| Formula | Space group | System | experiment | Functional | Remark | Result |
|---|---|---|---|---|---|---|
| (010)-oriented Bi₃InS₆ surface | No. 11 | 8.0-Å-thick slab | - | HSEsol | - | computed smallest valence-to-conduction band gap at the same k-point 2.078 eV |
| CdZn₃Se₂Te₂ | No. 160 | +1.5% [112̄0] uniaxial strain | - | DSH | - | computed smallest valence-to-conduction band gap at the same k-point 1.160 eV |
| HgTe | P3221 | -1% biaxial strain in the (11-20) plane | unstrained HgTe (zincblende, F-43m): band gap 0.0 eV (298 K, zero-gap, direct) | DD-r2SCANH | - | computed smallest valence-to-conduction band gap at the same k-point 1.356 eV |
| yttrium sesquioxide | No. 60 | pressurized to 5 GPa | Y2O3 (Ia-3) at ambient pressure: band gap 5.5 eV | HSE | - | computed smallest valence-to-conduction band gap at the same k-point 6.035 eV |
| AlGaSe2 | Cm | - | - | DD-PBE0 | - | computed smallest valence-to-conduction band gap at the same k-point 2.578 eV |
| LiMg₂AlTe₄ | No. 121 | pressurized to 1.5 GPa | - | MVS | - | computed smallest valence-to-conduction band gap at the same k-point 3.275 eV |
| Sn2TeSe6 | P-31m | - | - | evGW0@r2SCAN | - | computed smallest valence-to-conduction band gap at the same k-point 1.668 eV |
| InSiTe3 | - | sheet, +3% biaxial strain in its plane | - | HSE | - | computed smallest valence-to-conduction band gap at the same k-point 1.497 eV; hole conductivity effective mass (directional harmonic mean) 0.389 m₀; strain energy 16.68 meV per atom; average in-plane stress (tensile positive) 1.945 N/m |
| AgCNS | R3m | - | - | DD-RSH-CAM | - | computed smallest valence-to-conduction band gap at the same k-point 5.210 eV |
| PbPo | F-43m | - | - | GGA-PBEsol | doubtful: the gap is so narrow that the bands may be crossed or inverted | computed smallest valence-to-conduction band gap at the same k-point 0.838 eV |
| In₂AlGa₃As₆ | No. 1 | same cell size and shape as In₂AlGa₃P₆ | - | PBE0 | - | computed smallest valence-to-conduction band gap at the same k-point 2.570 eV |
| (100)-oriented LuSeO₃F surface | No. 11 | 8.5-Å-thick slab | - | TM | - | computed smallest valence-to-conduction band gap at the same k-point 4.468 eV |
| Lu₂CCl₂ | No. 166 | nanosheet, thickness of 2 layers | - | HSE06+D3 | - | computed smallest valence-to-conduction band gap at the same k-point 1.922 eV; hole conductivity effective mass (directional harmonic mean) 0.727 m₀ |
| Mg₂TaN₃ | No. 15 | +0.75% [010] uniaxial strain | - | DD-RSH-CAM | - | computed smallest valence-to-conduction band gap at the same k-point 3.889 eV |
| CsLaS2 | P63/mmc | on the lattice of CsTbS2 | - | PBEsol+SOC | - | computed smallest valence-to-conduction band gap at the same k-point 2.083 eV |
| CdI2-type stannic selenide | - | - | smallest direct gap 1.62 eV (optical measurement) | r2SCAN+D3(BJ) | - | computed smallest valence-to-conduction band gap at the same k-point 1.475 eV |